Computed values

Compound & Symmetry & Theory & Lattice constant a [Å] & Lattice constant b [Å] & Lattice constant c [Å] & Density [g/cm³] & Mean distance to the nearest neighbour [Å] & Shortest distance between two atoms [Å] & experiment \\
\hline
YbAuIn2 & Cmcm & PBEsol & 4.510 & 10.67 & 7.518 & 11.01 & 2.865 & 2.799 & a = 4.559, b = 10.764, c = 7.552 Å (diffraction, on the paper's own axes) \\